DFT results

## CuMnO2 (C2/m)
r2SCAN+U results
volume: 12 Å³ per atom
experimental value: volume = 11.38 Å³/atom (diffraction)

## Cs2InH4F (P4/mmm, No. 123)
r2SCAN+D3(BJ) results
volume: 22 Å³ per atom

## MgCdZn2Se4 (I-42m)
DFT (PBEsol) results
volume: 25 Å³ per atom

## W3NbC4 (Amm2, No. 38)
PET-MAD-S 1.6 (machine-learned potential) results
volume: 11 Å³ per atom

## HfWS2Te2 (P-6m2, No. 187)
r2SCAN+rVV10 results
volume: 24 Å³ per atom

## Ni2AlGe3 (C2221, No. 20)
r2SCAN meta-GGA results
volume: 14 Å³ per atom

## CuNiS2 (P-4m2)
r2SCAN meta-GGA results
volume: 17 Å³ per atom

## Li3SrNbN3 (R-3, No. 148)
r2SCAN meta-GGA results
volume: 13 Å³ per atom

## Si2O3(CN2) (R32)
r2SCAN+rVV10 results
volume: 18 Å³ per atom

## WCoNi (C2, No. 5)
r2SCAN meta-GGA results
volume: 12 Å³ per atom

## KSr2InBr6 (R3, No. 146)
rMS-RPBEl results
volume: 43 Å³ per atom

## Al3BP4 (Pmm2, No. 25)
DFT-LDA results
volume: 18 Å³ per atom

## Sr2MnNpO6 (P21/c, No. 14)
r2SCAN+U results
volume: 14 Å³ per atom

## Ra2PbF6 (Immm, No. 71)
r2SCAN meta-GGA results
volume: 20 Å³ per atom

## Pt2AgAu (C2/m)
r2SCAN meta-GGA results
volume: 16 Å³ per atom

## Ag0.125Cu0.875InSe2 (I-42d), random alloy
r2SCAN+rVV10 results
volume: 25 Å³ per atom

## LiBaP (P63/mmc, No. 194)
r2SCAN+rVV10 results
volume: 25 Å³ per atom

## Ni5Al2Si (Pbam)
r2SCAN meta-GGA results
volume: 11 Å³ per atom

## MgNi (P4/mmm, No. 123)
DFT (PBEsol) results
volume: 14 Å³ per atom

## HfSSe (P3m1, No. 156)
r2SCAN+rVV10 results
volume: 24 Å³ per atom

## V4GaSnC2 (P-6m2)
r2SCAN meta-GGA results
volume: 13 Å³ per atom

## orthorhombic stannous sulfide (Pnma, No. 62), -2.4% biaxial strain parallel to (010)
r2SCAN meta-GGA results
volume: 25 Å³ per atom
experimental value: unstrained SnS (Pnma): volume = 24.19 Å³/atom (diffraction)

## Sr5Au2N2 (C2/m)
r2SCAN+rVV10 results
volume: 29 Å³ per atom

## GeSi2O6 (C222, No. 21)
r2SCAN meta-GGA results
volume: 15 Å³ per atom